crystal  space group  system  theory  remark  result  lab value
Ca2AlBiO6  R3  -  r2SCAN+D3(BJ)-ATM  -  relative permittivity ε$_{r}$ (electronic contribution, averaged over directions) 3.980; isotropically averaged refractive index n(λ → ∞) 1.995; optical birefringence (extraordinary minus ordinary) -0.152  -
monoclinic In$_{2}$AlGaS$_{4}$  C2, monoclinic  -  r2SCAN  doubtful: this method may have relaxed the cell to another structure than the given one  relative permittivity ε$_{r}$ (electronic contribution, averaged over directions) 6.019  -
monoclinic InGaV$_{2}$O$_{8}$  C2/m, monoclinic  -  HLE16  -  relative permittivity ε$_{r}$ (electronic contribution, averaged over directions) 3.839; isotropically averaged refractive index n(λ → ∞) 1.959  -
zinc-blende CdTe  F-43m  -  r2SCAN  doubtful  relative permittivity ε$_{r}$ (electronic contribution, averaged over directions) 7.527; lattice thermal conductivity (κ$_{xx}$ + κ$_{yy}$ + κ$_{zz}$)/3 at 300 K 6.410 W m-1 K-1; average lattice thermal conductivity of the isotopically pure crystal at 300 K 6.548 W m-1 K-1; isotropically averaged refractive index n(λ → ∞) 2.744  electronic permittivity = 7.21, thermal conductivity = 7.5 W/(m K) (300 K), refractive index = 2.6 (at 10000 nm)
monoclinic Be$_{2}$Zn$_{4}$S$_{2}$TeSe$_{3}$  C2, monoclinic  -  PBEsol  -  relative permittivity ε$_{r}$ (electronic contribution, averaged over directions) 6.962; isotropically averaged refractive index n(λ → ∞) 2.639  -
orthorhombic SrHfO$_{3}$  Cmcm, orthorhombic  -1.5% biaxial strain in the (010) plane  r2SCAN+D3(BJ)  -  relative permittivity ε$_{r}$ (electronic contribution, averaged over directions) 4.096; isotropically averaged refractive index n(λ → ∞) 2.024  -
rhombohedral Ca$_{2}$LaTaSe$_{6}$  R-3, rhombohedral  -  PBEsol  doubtful  relative permittivity ε$_{r}$ (electronic contribution, averaged over directions) 11.11; isotropically averaged refractive index n(λ → ∞) 3.334  -
monoclinic Li$_{3}$Ag$_{2}$AuF$_{6}$  C2/m, monoclinic  -  AK13  -  relative permittivity ε$_{r}$ (electronic contribution, averaged over directions) 3.629; isotropically averaged refractive index n(λ → ∞) 1.905  -
orthorhombic Be$_{2}$SiCN$_{4}$  I2$_{1}$2$_{1}$2$_{1}$, orthorhombic  -  BLYP  -  relative permittivity ε$_{r}$ (electronic contribution, averaged over directions) 4.495; isotropically averaged refractive index n(λ → ∞) 2.120  -
orthorhombic BaSrO$_{4}$  Pmmm, orthorhombic  1 + 1 superlattice  r2SCAN+D3(BJ)-ATM  -  relative permittivity ε$_{r}$ (electronic contribution, averaged over directions) 3.106; isotropically averaged refractive index n(λ → ∞) 1.762  -
Ba2SrO3  Cmcm  -  r2SCAN+D3(BJ)  -  relative permittivity ε$_{r}$ (electronic contribution, averaged over directions) 4.056; isotropically averaged refractive index n(λ → ∞) 2.014  -
monoclinic Cs$_{2}$KAg$_{3}$C$_{6}$  C2/m, monoclinic  -  r2SCAN  -  relative permittivity ε$_{r}$ (electronic contribution, averaged over directions) 3.146; isotropically averaged refractive index n(λ → ∞) 1.774  -
theta-Al$_{2}$O$_{3}$  C2/m, monoclinic  -1% biaxial strain in the (001) plane  r2SCAN+D4  -  relative permittivity ε$_{r}$ (electronic contribution, averaged over directions) 2.971; isotropically averaged refractive index n(λ → ∞) 1.724  unstrained Al2O3 (R-3c): electronic permittivity = 3.1 (single crystal, 300 K); unstrained Al2O3 (sapphire, R-3c): refractive index = 1.762 (mean index)
rhombohedral LiAlSnPbO$_{6}$  R3, rhombohedral  -  PBEsol  -  relative permittivity ε$_{r}$ (electronic contribution, averaged over directions) 5.161; isotropically averaged refractive index n(λ → ∞) 2.272  -
monoclinic IrSbP  P2$_{1}$/c, monoclinic  -3% biaxial strain in the (001) plane  PBEsol  doubtful  relative permittivity ε$_{r}$ (electronic contribution, averaged over directions) 18.60; isotropically averaged refractive index n(λ → ∞) 4.313  -
MgCdZnO3  P21/m  -  PBEsol  doubtful  relative permittivity ε$_{r}$ (electronic contribution, averaged over directions) 5.057; lattice thermal conductivity (κ$_{xx}$ + κ$_{yy}$ + κ$_{zz}$)/3 at 300 K 3.152 W m-1 K-1; average lattice thermal conductivity of the isotopically pure crystal at 300 K 3.171 W m-1 K-1; isotropically averaged refractive index n(λ → ∞) 2.249  -
rhombohedral Zn$_{2}$Mg$_{2}$SeTe$_{3}$  R3m, rhombohedral  -  r2SCAN+D3(BJ)  -  relative permittivity ε$_{r}$ (electronic contribution, averaged over directions) 6.069; isotropically averaged refractive index n(λ → ∞) 2.463; optical birefringence (extraordinary minus ordinary) -0.082  -
monoclinic Na2CdGeSeS3  Cm, No. 8  -  PBEsol  -  relative permittivity ε$_{r}$ (electronic contribution, averaged over directions) 5.982; isotropically averaged refractive index n(λ → ∞) 2.446  -
RaCaSeTe  R3m  -  PBEsol  -  relative permittivity ε$_{r}$ (electronic contribution, averaged over directions) 6.242; isotropically averaged refractive index n(λ → ∞) 2.498; optical birefringence (extraordinary minus ordinary) 0.036  -
tetragonal Li$_{3}$NbO$_{4}$  I4/mmm, tetragonal  -0.75% biaxial strain in the (110) plane  PBEsol  doubtful  relative permittivity ε$_{r}$ (electronic contribution, averaged over directions) 4.943; isotropically averaged refractive index n(λ → ∞) 2.223  -
pyrite-type TiO$_{2}$  Pa-3, cubic  -  r2SCAN  -  relative permittivity ε$_{r}$ (electronic contribution, averaged over directions) 8.617; isotropically averaged refractive index n(λ → ∞) 2.936; optical birefringence (extraordinary minus ordinary) 0.000  TiO2 (anatase, I41/amd): refractive index = 2.54 (at 589 nm, mean of principal indices); TiO2 (rutile, P42/mnm): electronic permittivity = 7.37 (weighted mean over directions), size of the birefringence = 0.287 (mean value)
Fr2ScInI6  Fm-3m  -  r2SCAN  -  relative permittivity ε$_{r}$ (electronic contribution, averaged over directions) 4.406; isotropically averaged refractive index n(λ → ∞) 2.099; optical birefringence (extraordinary minus ordinary) 0.000  -
rhombohedral CdZn$_{3}$O$_{4}$  R-3m, rhombohedral  -  HLE16  -  relative permittivity ε$_{r}$ (electronic contribution, averaged over directions) 4.292; isotropically averaged refractive index n(λ → ∞) 2.072  -
tetragonal InAl$_{4}$As$_{4}$Sb  I-4m2, tetragonal  on the lattice of GaAl4As4Sb  PBEsol  doubtful  relative permittivity ε$_{r}$ (electronic contribution, averaged over directions) 10.65; isotropically averaged refractive index n(λ → ∞) 3.264  -
rhombohedral NaRb$_{2}$TlCl$_{6}$  R-3, rhombohedral  -  r2SCAN  -  relative permittivity ε$_{r}$ (electronic contribution, averaged over directions) 2.854; isotropically averaged refractive index n(λ → ∞) 1.689  -
hexagonal Fr$_{6}$Se$_{2}$IBr  P-6m2, hexagonal  -  r2SCAN+D4  -  relative permittivity ε$_{r}$ (electronic contribution, averaged over directions) 3.149; isotropically averaged refractive index n(λ → ∞) 1.775  -
monoclinic Rb$_{2}$HfCl$_{2}$I$_{4}$  C2/m, monoclinic  -  PBEsol  -  relative permittivity ε$_{r}$ (electronic contribution, averaged over directions) 4.016; isotropically averaged refractive index n(λ → ∞) 2.004  -
HfTi2SiC4  P3m1  +1.6% biaxial strain in the (0001) plane  r2SCAN+D3(BJ)-ATM  doubtful  relative permittivity ε$_{r}$ (electronic contribution, averaged over directions) 14.19; isotropically averaged refractive index n(λ → ∞) 3.766  -
orthorhombic BaSi$_{2}$  -  +1.6% biaxial strain in the (010) plane  PBEsol  doubtful  relative permittivity ε$_{r}$ (electronic contribution, averaged over directions) 13.39; isotropically averaged refractive index n(λ → ∞) 3.660  -
cubic MgInBr$_{3}$  Pm-3m, cubic  -  r2SCAN  -  relative permittivity ε$_{r}$ (electronic contribution, averaged over directions) 4.188; isotropically averaged refractive index n(λ → ∞) 2.046; optical birefringence (extraordinary minus ordinary) 0.000  -
orthorhombic Be$_{2}$C$_{3}$  Pnnm, orthorhombic  -  AK13  -  relative permittivity ε$_{r}$ (electronic contribution, averaged over directions) 6.694; isotropically averaged refractive index n(λ → ∞) 2.587  -
tetragonal Na$_{2}$BaSiTe$_{4}$  I-42m, tetragonal  -  BLYP  doubtful  relative permittivity ε$_{r}$ (electronic contribution, averaged over directions) 5.844; isotropically averaged refractive index n(λ → ∞) 2.417  -